sodium magnesium trifluoride (space group P4/mbm, #127) by r2SCAN => formation energy per atom -3.49 eV atom⁻¹; vs measured: NaMgF3 (Pnma): formation enthalpy = -1716 kJ/mol (298 K)
Sc2Rh3In (space group P4/mmm) by r2SCAN => formation energy per atom -0.92 eV atom⁻¹